formula  symmetry  system  theory  remark  result  lab value
cubic Sr₃NTe  Pm3̄m, cubic  -  r2SCAN+rVV10  -  computed energy gap 0.00 eV  -
tetragonal Y₂Rh₂In  P4/mbm, tetragonal  -  r2SCAN  -  K0 104 GPa  -
cubic Ba₂GdBiO₆  Fm3̄m, cubic  -  r2SCAN  the magnetic order is undecided  magnetic moment 0.00 μ_B/atom  -
tetragonal Ti₂Bi  I4/mmm, tetragonal  -  r2SCAN  -  volume per atom 21.6 Å^3/atom  -
cubic K₂SiH₆  -  -  r2SCAN  -  computed minimum vertical gap between the valence and conduction bands 2.97 eV  -
tetragonal Fr₂HgGeTe₄  I4̄2m, tetragonal  -  r2SCAN+rVV10  -  magnetic moment 0.00 μ_B/atom  -
cubic ScZrRhPd  F4̄3m, cubic  -  PBEsol with the coupling to phonons  -  Sommerfeld coefficient 13.38 mJ/(mol K²)  -
rhombohedral YAlO₃  R3̄c, rhombohedral  (112̄0) surface, 8.0 Å film  r2SCAN  -  γ_surf 1.51 J m-2  -
wurtzite BP  P6₃mc, hexagonal  -  mBJ  -  me* 0.36 m_e  BP (zincblende, F-43m): electron mass 0.67 m_e (300 K)
rhombohedral ZrSc₂B₆  R3̄m, rhombohedral  -  PET-OMAD-S (machine-learned potential)  -  K0 194 GPa  -
Ba2GdUO6  Fm-3m  -  r2SCAN  the magnetic order is undecided  maximum atomic magnetic moment μ_max 6.82 μB; saturation magnetic polarisation Js 0.55 T; energy change from FM to the most stable non-FM ordering 0.0 meV per magnetic atom  -
tetragonal VGa₃  I4/mmm, tetragonal  -  PBE  -  formation energy per atom -0.16 eV per atom  -
ThBrF3  Pnma  -  an optimally tuned hybrid (PBE-based, with a spin-orbit correction)  -  computed band gap indirectness (E_dir − Eg) from the optimally tuned hybrid 0.00 eV  -
LiCrF4  I41md  -  r2SCAN+U  -  calculated density 3.59 g/cm3; energy relative to competing phases -6 meV atom⁻¹  -
rock salt KBr  -  at 3 GPa  PET-OMAD-S (machine-learned potential)  without LO-TO splitting  top zone-centre optical mode 150 1/cm  KBr (Fm-3m): highest zone-centre phonon 115 cm⁻¹ (film, far-infrared transmission)
vacancy-ordered double perovskite Cs2PtCl6  Fm-3m  -  WC+SOC  -  computed energy gap 1.78 eV  optical gap 2.16 eV (powder)
ScInN2  P3m1  -  LDA  -  formation energy per atom -1.27 eV per atom  -
Ca4CoO5  C2/m  -  r2SCAN+U+rVV10  -  calculated density 3.90 g/cm3; energy relative to competing phases 42 meV atom⁻¹  -
NaLuTaReO8  I-4  -  r2SCAN  -  magnetic moment 0.00 μ_B/atom  -
A15 V₃Ge  Pm3̄n, cubic  -  PBE  -  density of states within about 0.2 eV of the Fermi energy 1.456 states/eV per atom  -
trigonal Ga₃NP₂  P3m1, trigonal  -  PBEsol  -  softest optical mode frequency at q = 0 (negative if unstable) 69.97 1/cm  -
rhombohedral Th₃N₄  R3̄m, rhombohedral  -  HSE06  -  computed minimum vertical gap between the valence and conduction bands 2.86 eV  -
trigonal BeScON  P3m1, trigonal  temperature: 300  r2SCAN  -  max. principal κL (300 K, BTE, r2SCAN) 8.58 W m⁻¹ K⁻¹; direction-averaged phonon thermal conductivity of the isotopically pure crystal at 300 K from the Boltzmann transport equation with r2SCAN 6.34 W m⁻¹ K⁻¹; r2SCAN BTE 4ph share of heat-carrying phonon scattering at T = 300 K 16 %; phonon MFP at 50% of cumulative κL at 300 K from the Boltzmann transport equation with r2SCAN 19.4 nm  -
tetragonal MgZnF₄  I4₁md, tetragonal  -  PBEsol  -  G_Hill 42.22 GPa; modulus of elasticity (Hill average) 111.9 GPa; largest normal-mode wavenumber at the simulation cell's Brillouin-zone center 512.9 1/cm; mixing energy relative to MgF₂ and ZnF₂ in the P42/mnm structure 1.542 meV atom⁻¹; Poisson's ratio νH in the Hill approximation 0.325; isotropic aggregate VP 6.330 km s⁻¹  -
In₂Te₃  -  freestanding sheet, two layers, parallel, Te over Te  rVV10  -  computed energy gap 0.00 eV  -
chloromagnesite (MgCl₂)  -  -  optB86b-vdW  -  calculated density 2.36 g/cm3; energy relative to competing phases -985 meV atom⁻¹  density 2.32 g/cm³ (rhombohedral)
orthorhombic Cs₂MoO₄  Fddd, orthorhombic  -  HSE06  -  computed energy gap 6.09 eV  -
SiC  P3m1  -  PET-OMat-S (machine-learned potential)  -  volume per atom 10.9 Å^3/atom  SiC (24-layer polytype, R3m): volume 10.37 Å³/atom (diffraction)
cubic Cs₂NaInH₆  Fm3̄m, cubic  -  r2SCAN  -  computed minimum vertical gap between the valence and conduction bands 2.17 eV  -
orthorhombic LiMg₂In₂  Cmmm, orthorhombic  no spin  r2SCAN  -  formation energy per atom -0.20 eV per atom  -
monoclinic Hf₄ZrSe₁₀  C2/m, monoclinic  freestanding sheet, 1 layer  r2SCAN+D3(BJ)  -  cleavage energy Ecl 0.34 J m-2  -
trigonal Tb₂CdO₂Cl₄  P3̄m1, trigonal  -  r2SCAN+rVV10  -  volume per atom 21.1 Å^3/atom  -